Crystal; Space group; Case; Method; Remark; Result; experimental value
LiCaRhF₆; P3̄1c, #163; -; r2SCAN; -; "principal component of the electric field gradient at the lithium site -0.024 ×10²¹ V/m²; Li quadrupolar asymmetry parameter ηQ 0.00; Li quadrupolar coupling magnitude 0.023 MHz; highest Li NQR frequency 0.012 MHz; principal component of the electric field gradient at the calcium site -1.25 ×10²¹ V/m²; Ca quadrupolar asymmetry parameter ηQ 0.00"; -
Sr₂Ca₂SbAsO; I4mm, #107; -; r2SCAN+rVV10; -; "average on-site IFC (Sr) 67 N/m; average on-site IFC (Ca) 104 N/m; average on-site IFC (Sb) 90 N/m; average on-site IFC (As) 72 N/m; average on-site IFC (O) 105 N/m"; -
CuMn₅Cl₁₂; C2/m, #12; -; r2SCAN+U+rVV10; -; "valence band edge splitting ΔEv between spin channels 0.53 eV; CBM offset between the two spin channels 3.08 eV"; -
Sr₂Pd₃Cu; P6₃/mmc, #194; -; r2SCAN; -; "ħω_p 3.07 eV; vF,rms 4.54 ×10⁵ m/s; resistivity–mean free path product (ρλ) 25.2 ×10⁻¹⁶ Ω m²; minimum plasma energy ħω_p 2.93 eV; ωp,max 3.32 eV; product of bulk resistivity and mean free path (ρ0λ) along the optimal axis 20.4 ×10⁻¹⁶ Ω m²"; -
Cu₂HgGeTe₄; P2₁/m, #11; -; r2SCAN+rVV10; -; net magnetization 0.00 μB per atom; -
Pd₂Pt₃Zn₂; C2/m, #12; -; r2SCAN; -; "optical dielectric constant (real part, 633 nm) -13; imaginary relative permittivity (2nk) at 633 nm 20"; -
Ir4Cu3Pd; C222; -; HSE06; -; volume per atom 13.3 Å^3/atom; -
Na₃CdIn₃Br₈; R3̄m, #166; -; HSE06; -; "computed smallest valence-to-conduction band separation at the same k-point 3.43 eV; computed energy gap including spin-orbit interaction 2.85 eV"; -
CoNiAl₂; P4/mmm, #123; -; r2SCAN; -; "density of states within about 0.2 eV of the Fermi energy 0.250 states/eV per atom; mean Fermi velocity ⟨vF⟩ 8.029 10⁵ m/s; spin polarization near the Fermi level 32.22 %; maximum local spin moment 0.992 Bohr magnetons"; -
C₁₀H₁₆MoN₆; P1̄, #2; -; r2SCAN+rVV10; -; "principal component of the electric field gradient at the molybdenum site 34.3 ×10²¹ V/m²; Mo quadrupolar asymmetry parameter ηQ 0.14; Mo quadrupolar coupling magnitude 18.3 MHz; highest Mo NQR frequency 5.45 MHz"; -
CaAg₁₁Al; C2/m, #12; -; r2SCAN; -; "ħω_p 5.65 eV; vF,rms 8.80 ×10⁵ m/s; resistivity–mean free path product (ρλ) 14.3 ×10⁻¹⁶ Ω m²; minimum plasma energy ħω_p 5.07 eV; ωp,max 6.00 eV; product of bulk resistivity and mean free path (ρ0λ) along the optimal axis 12.7 ×10⁻¹⁶ Ω m²"; -
MgZn₃O₄; P4̄m2, #115; (001) biaxial strain, ε = +1%; r2SCAN; -; volume per atom 11.9 Å^3/atom; -
MgGa₂Se₂Te₂; C2, #5; -; PBEsol; -; formation energy per atom -0.59 eV per atom; -
Au₆Zn₈Sn; R3̄, #148; -; r2SCAN; -; "reflectance at 450 nm 67 %; reflectance at 550 nm 65 %; reflectance at 633 nm 69 %; reflectance at 650 nm 70 %"; -
HgB2C8N8; P-3m1; -; PBEsol+D3(BJ); -; formation energy per atom 0.42 eV per atom; -
Y₂Ir₃Ge; R3̄m, #166; -; r2SCAN; -; "number of 4p electrons per germanium atom in filled states 2.8; band center ε_4p − EF of occupied Ge states -4.42 eV"; -
Au3Cd5; C2/c; Zn substituting for Cd (6-fold site), 1 in 20; optPBE-vdW; -; substitution energy -0.14 eV; -
ScB2C2; Pbam; -; r2SCAN; -; "modulus of rigidity (G) 160 GPa; elastic modulus 379 GPa; Poisson's coefficient ν 0.18; mass density 3.26 g/cm^3; bulk modulus B 175 GPa; AU 1.9"; density 3.35 g/cm³ (from unit cell)
SnSeS₄; P2/m, #10; -; r2SCAN+rVV10; doubtful; harmonic mean of the directional hole effective masses 0.639 m0; -
LaSc0.5In0.5O3/BaSnO3 on BaSnO3(001); -; -; a dielectric-dependent hybrid with spin–orbit coupling; this method failed a lab check: barrier for electrons; band offset CBM(BaSnO₃) − CBM(LaSc₀.₅In₀.₅O₃) -3.754 eV; -
Ba2YInSe5; Cmc21; electrons; HSE06 with spin–orbit coupling; -; max. power factor/τ (Seebeck magnitude ≥ 100 μV/K, T = 600 K) 7.3 ×10¹⁰ W/(m K² s); -
MnGa; I4/mmm; -; r2SCAN; -; net magnetization 0.00 μB per atom; -
LaNiC2; Amm2; -; vdW-DF3-opt2; -; "a 3.959 Å; b lattice parameter 4.545 Å; c lattice constant 6.107 Å"; a = 3.957, b = 4.561, c = 6.199 Å (orthorhombic CeNiC2 type, 300 K, neutron powder diffraction, on the paper's own axes)
BaPd₂GeAs; I4/mmm, #139; -; r2SCAN; -; "ħω_p 4.47 eV; vF,rms 6.53 ×10⁵ m/s; resistivity–mean free path product (ρλ) 16.7 ×10⁻¹⁶ Ω m²; minimum plasma energy ħω_p 2.51 eV; ωp,max 5.18 eV; product of bulk resistivity and mean free path (ρ0λ) along the optimal axis 12.7 ×10⁻¹⁶ Ω m²"; -
Rb₃HgMn₂Br₉; P3̄m1, #164; -; r2SCAN+U+rVV10 shifted to the HSE06 gap; -; "computed onset energy in excess of the band gap Eg 0.35 eV; direct optical absorption onset E_onset at 10 μm⁻¹ 3.04 eV; optical absorption coefficient for vertical transitions at a wavelength of 589 nm 0.59 per μm; limiting efficiency of a 0.5-micrometre-thick solar cell based on the direct absorption spectrum 16.5 %"; -
BaMgAg2V2O8; P-3; +1.5% uniaxial strain along [1-100]; HSE12s; -; computed bandgap 4.68 eV; -
ScCo₂Si₃; C2/m, #12; -; r2SCAN; -; "number of 3d electrons per scandium atom in filled states 1.9; band center ε_3d − EF of occupied Sc states -2.38 eV; number of 3d electrons per cobalt atom in filled states 8.1; band center ε_3d − EF of occupied Co states -2.10 eV; number of 3p electrons per silicon atom in filled states 2.9; band center ε_3p − EF of occupied Si states -4.49 eV"; -
Mn5Si3-type Zr₅Si₃; P6₃/mcm, #193; -; BLYP; -; formation energy per atom -0.66 eV per atom; formation enthalpy -613 kJ/mol
MnAlO₃; P1̄, #2; -; r2SCAN; -; mean local plus induced spin moment per Mn atom 3.94 Bohr magnetons; -
Y5Si2Se2; Cmce; -; r2SCAN; -; formation energy per atom -1.30 eV per atom; -
La₈IrGe₂; C2/m, #12; 193Ir Mössbauer spectrum; r2SCAN; -; Ir isomer shift relative to Ir metal 3.50 mm/s; -
Sn2As2Se5; P-3m1; +3% shear strain between [1-100] and [0001]; r2SCAN+D3(BJ); -; "strain energy Es 1.362 meV atom⁻¹; σ_shear 0.488 GPa"; -